Calculations on CsMg2Zn2P3 (P-4m2) with r²SCAN yield an absolute value of the nuclear quadrupole coupling constant of magnesium of 7.11 MHz, a highest zero-field quadrupole resonance frequency of the Mg nuclei of 2.05 MHz, a principal component of the electric field gradient at the zinc site of -7.80 ×10²¹ V/m², a Zn-site field-gradient asymmetry parameter of 0.25, an absolute value of the nuclear quadrupole coupling constant of zinc of 23.0 MHz and a highest zero-field quadrupole resonance frequency of the Zn nuclei of 6.81 MHz.
Calculations on cubic silicon diphosphide with r²SCAN yield an average on-site harmonic force constant for silicon of 163 N/m and an average on-site harmonic force constant for phosphorus of 207 N/m.
With r2SCAN+rVV10, we obtain for Sr₂SbH (P4/nmm) (at T = 600 K) a phonon thermal conductivity in the a direction inside one 100 nm grain of 1.8 W/(m K), a κL along b in a single 100 nm grain of 1.8 W/(m K) and a phonon thermal conductivity in the c direction inside one 100 nm grain of 1.2 W/(m K).
Calculations on CdI2-type hafnium diselenide ([11̄00]–[112̄0] shear strain: +3.6%) with r2SCAN+D3(BJ) yield an average nearest-neighbor distance of 2.647 Å, a shortest Hf–X distance (X in the first shell) of 2.647 Å and a maximum distance from Hf to its first-shell neighbors of 2.678 Å.
With r²SCAN, we obtain for a (114)-oriented Mn₄Rh₂Cu₂N surface (I4/mmm) a surface formation energy of 1.81 J m-2.
In experiments on CrO2 (rutile, P42/mnm), the saturation moment per atom is 0.6667 μB (powder, 10 K, magnetometry). Calculations on CrO₂ (chromium dioxide) (I4̄2d) with r2SCAN+U yield a magnetic moment per atom of 0.67 μB per atom.
Calculations on GdSnS (P4/nmm) with HSE yield a cell volume per atom of 28.6 Å3/atom.
With r²SCAN, we obtain for CoGe2 (Cmce) (+3.6% shear strain between [001] and [100]) an average nearest-neighbor distance of 2.425 Å, a shortest Ge–X distance (X in the first shell) of 2.416 Å and a maximum distance from Ge to its first-shell neighbors of 2.985 Å.